At the r2SCAN level, tetragonal Sn3Mg4Ca (No. 123) shows a real part of the dielectric function at 633 nm of 23 and a dielectric loss factor ε″ at 633 nm wavelength of 20.
According to r2SCAN, monoclinic Ni2Ca3Si4 (No. 12) has an elastic stiffness constant C11 of 114 GPa, an elastic stiffness constant C12 of 51.5 GPa, an elastic stiffness constant C13 of 54.2 GPa, an elastic stiffness constant C22 of 165 GPa, an elastic stiffness constant C23 of 60.3 GPa and an elastic stiffness constant C33 of 132 GPa.
At the HSE06 level, a tantalum–hydrogen defect pair (Ta_W–H_i) in 2H-WSe2 shows a magnetic moment (q = 0) of 0 Bohr magnetons.
According to r2SCAN, orthorhombic CuMgAs2 (No. 69) has a modulus of the copper nuclear quadrupole coupling e²Qq/h of 6.28 MHz and a highest pure quadrupole resonance frequency of copper of 3.51 MHz.
At the LAK level, beta-RuP4 (P-1) shows a lattice constant a of 4.777 Å, a b-axis lattice constant of 7.247 Å, a unit-cell edge length c of 7.614 Å, a unit cell angle ∠(b, c) of 111.14 °, an interaxial angle β of 90.39 ° and a γ of 100.47 °. In experiments on it, a = 4.713 Å (diffraction, on the paper's own axes).
At the r²SCAN+rVV10 level, Fm-3m Mg2Si(111) on P-3m1 La2O3(0001) shows an ideal work of separation of 0.964 J m-2, a shortest distance across the interface of 2.01 Å and an interface dipole barrier of 0.564 eV.
At the r2SCAN level, Pd4Pt2Bi (C2/m) shows a mean Bader basin volume V_Bader of Pd of 15.4 Å3, a mean Bader basin volume V_Bader of Pt of 17.2 Å3 and a mean Bader basin volume V_Bader of Bi of 17.9 Å3.
At the r2SCAN level, the (010) surface of Ca3AlN3 (P21/c) (ending in 2 Ca over Ca) shows an ESS − EV (filled surface states) of 0.29 eV, a lowest empty surface level below the bottom of the conduction band of 1.32 eV and a mean of the two principal surface stresses (tension positive) of 0.7 N/m.
At the r2SCAN level, tetragonal Sr2Pd4Ge3Bi (No. 115) shows a Sr 4d contribution to N(EF) in states per eV per Sr atom of 0.37, a Pd 4d contribution to N(EF) in states per eV per Pd atom of 0.28, a Ge 4s contribution to N(EF) in states per eV per Ge atom of 0.056, a Ge 4p contribution to N(EF) in states per eV per Ge atom of 0.58, a Bi 6s contribution to N(EF) in states per eV per Bi atom of 0.058 and a Bi 6p contribution to N(EF) in states per eV per Bi atom of 0.38.
According to r2SCAN, rhombohedral Cr9Mn3S16 (No. 160) has a Fermi-level density of states of 0.14 per eV per atom.
At the r2SCAN level, orthorhombic Ag4Ca3Ba3 (No. 38) shows a L* of 80, an a* of 3, a CIE b* of 8 and a metric chroma C*ab of 8.
According to r²SCAN+rVV10, rhombohedral Cr4MnTe8 (No. 166) has a mean Bader basin volume V_Bader of Mn of 13.1 Å3, a mean Bader basin volume V_Bader of Cr of 12.2 Å3 and a mean Bader basin volume V_Bader of Te of 34.8 Å3.
At the r2SCAN level, hexagonal Os3V5B12(10-18) surface (No. 187) shows a surface formation energy of 3.02 J m-2.
At the r2SCAN level, orthorhombic VTiO4 (No. 29) shows a theoretical band gap of 0.54 eV.
According to HSE06+SOC, InAs0.1875P0.8125/In0.8125Ga0.1875P on InP(110) has a conduction-band edge of In0.8125Ga0.1875P above that of InAs0.1875P0.8125 of 0.034 eV, a valence-band edge of InAs0.1875P0.8125 above that of In0.8125Ga0.1875P of 0.095 eV, a theoretical energy gap of InAs0.1875P0.8125 of 1.180 eV and a theoretical energy gap of In0.8125Ga0.1875P of 1.310 eV.
According to r2SCAN, trigonal CaBa2S3 (No. 164) (lattice parameters set to Ba2SrS3 values) has a single-crystal elastic constant C33 of 71.89 GPa, a single-crystal elastic constant C44 of 29.78 GPa, a VRH Poisson's ratio of 0.229, a longitudinal sound velocity vl (polycrystalline) of 4.466 km/s, a transverse sound velocity vt of the polycrystalline aggregate of 2.648 km/s and a ΘD (elastic) of 277.3 K.